First-principles data

Formula, Space group, System, Theory, Remark, Result, measured
rocksalt zirconium carbide, Fm-3m, -, DFT (PBEsol), -, a-axis lattice constant 4.669 Å, a = 4.67 Å (face-centred cubic)
FrCo(SO4)2, P-1, -, hybrid DFT (HSE06), -, largest unsigned sphere-projected magnetic moment among cobalt sites 3.14 μB; largest unsigned sphere-projected magnetic moment among oxygen sites 0.10 μB, -
PaF5 (protactinium pentafluoride), I4/m, -, r²SCAN shifted to the HSE06 gap + spin-orbit coupling, -, real part of the refractive index at 589 nm with the electric field perpendicular to c 1.61; refractive index along the c axis at 589 nm 1.52, -
barium magnesium bismuth antimonide Ba2Mg2Bi2Sb, C2/m, -, r²SCAN+rVV10, -, formation energy per atom -0.83 eV atom⁻¹, -
Zr2Zn, I4/mmm, -, DFT (r2SCAN), -, number of electrons in occupied 4d states per Zr atom 3.2; occupied Zr 4d band centre relative to E_F -1.56 eV; number of electrons in occupied 3d states per Zn atom 9.9; occupied Zn 3d band centre relative to E_F -7.33 eV, -
Ca(PF6)F, P-1, "neutral Ca vacancy, Ca-rich", DFT (r2SCAN), -, variation of the total magnetic moment 0.0 μB, -
cesium calcium hydride Cs2CaH4, I4/mmm, -, DFT (r2SCAN), -, isochoric specific heat capacity (298 K) 0.388 J/g·K, -
yttrium iridium indium carbide Y2IrInC, P4/mmm, -, DFT (r2SCAN), -, "resistivity × MFP, worst axis 15.8 ×10⁻¹⁶ Ω m²", -
Fe2Sc3B2N3, I4/mmm, -, DFT (r2SCAN), -, electronic density of states at the Fermi level N(E_F) 0.25 per eV per atom, -
HoHg(110) [Pm-3m] on YNiBi(110) [F-43m], -, -, r²SCAN+rVV10 with HSE06 band edges, this method failed a lab check: a barrier's change between two metals on one substrate; 4f levels left out, n-type SBH 0.108 eV; p-type SBH 0.111 eV, -
C14H14ClNO4, P-1, -, r²SCAN+rVV10, -, formation energy per atom -0.25 eV atom⁻¹, -
intermetallic Sc2Ag3In3, Pmmm, -, DFT (r2SCAN), -, calculated band-gap energy 0.00 eV, -
potassium tin arsenide KSnAs, P63mc, -, r²SCAN + spin-orbit coupling, "The undoped crystal's own electrons and holes change the coefficient by 10 μV/K or more up to 10¹⁸ per cm³ at 900 K, and the second set's often at heavier doping and lower temperature too. Those values hang on the gap, and on giving electrons and holes the same relaxation time. r2SCAN usually makes a gap too narrow. HSE06 gives these bands a gap of 0.87 eV", thermoelectric power of the undoped crystal at 600 K -303 μV/K; thermoelectric power of the undoped crystal at 900 K -211 μV/K, -
hafnium zirconium nickel antimonide Hf2ZrNi4Sb4, I-42m, 600 K, DFT (r2SCAN), -, a-axis lattice thermal conductivity 4.2 W/(m·K); lattice contribution to the b-axis thermal conductivity 4.2 W/(m·K); κ_lat (c axis) 3.9 W/(m·K), -
sodium aluminum telluride NaAlTe2, I4/mcm, -, r²SCAN+rVV10, -, number of electrons in occupied 3p states per Al atom 1.8; number of electrons in occupied 5s states per Te atom 1.7; band center ε_5s − E_VBM of occupied Te states -10.52 eV; number of electrons in occupied 5p states per Te atom 4.6; band center ε_5p − E_VBM of occupied Te states -1.99 eV, -
ordered Sr0.8Ca0.2O(001) surface, I4/m, "top layer Sr4CaO5, then Sr4CaO5", DFT (r2SCAN), -, outward displacement of the outermost O atoms relative to the slab centre -0.09 Å; outward displacement of the outermost Sr atoms relative to the slab centre -0.01 Å; outward displacement of the outermost Ca atoms relative to the slab centre -0.16 Å, -
zincite (zinc oxide), -, substitutional tin on the zinc site complexed with substitutional tin on the zinc site (Sn_Zn–Sn_Zn), hybrid DFT (HSE06), -, "pair binding energy (Sn_Zn⁺ + Sn_Zn⁺ → (Sn_Zn–Sn_Zn)²⁺, energy released on pairing) 0.14 eV", -
alpha-nitrogen (N), -, -, r²SCAN+D4, -, V/N 21.9 A^3/atom, -
titanium gallium nitride Ti3GaN, Cmcm, -, DFT (r2SCAN), -, "temperature coefficient of resistance (TCR) at room temperature 0.41 % per K; resistivity ρ at T = 77 K 2.7 μΩ cm; 300 K resistivity of a 8 nm line along the most conductive of the three axes 21 μΩ cm; current-weighted electron mean free path at room temperature 4.6 nm; transport relaxation time τ_tr (Drude model, 300 K) 12 fs; electronic thermal conductivity from the Wiedemann–Franz law at room temperature 24 W/(m·K)", -
barium copper arsenide BaCuAs, P-6m2, hole-type charge carriers, HSE06 + spin-orbit coupling, -, maximum power factor divided by relaxation time at room temperature with a Seebeck coefficient magnitude of at least 100 μV/K 4.3 ×10¹⁰ W/(m K² s); maximum power factor divided by relaxation time at 600 K with a Seebeck coefficient magnitude of at least 100 μV/K 16 ×10¹⁰ W/(m K² s), -
CsTa(PO4)2, C2/m, -, DFT (r2SCAN), without LO-TO splitting, ω_max(Γ) 1290 1/cm, -
magnesium nickel ruthenium phosphide MgNiRuP2, I-4m2, -, hybrid DFT (HSE06), -, calculated band-gap energy 0.00 eV, -
copper manganese oxide CuMnO2, P-1, -, DFT (PBEsol), -, Voigt–Reuss–Hill shear modulus 40.35 GPa; Young's modulus (Voigt–Reuss–Hill average) 109.2 GPa; largest on-site spin moment 3.474 μB; Hill-averaged Poisson ratio 0.353; longitudinal wave speed c_L in a polycrystal 5.628 km s⁻¹; polycrystalline transverse sound velocity 2.685 km s⁻¹, "ordered moment 3.03 μB (triclinic low-temperature crednerite (C-1 setting), for Mn, 4 K, neutron powder diffraction)"
MgAu(SeO3)2, C2/m, -, DFT (r2SCAN), -, hole eff. mass (b direction) 3.6 m0; c-axis hole effective mass 6.5 m0; effective hole mass m_h along the reciprocal axis a* 48 m0, -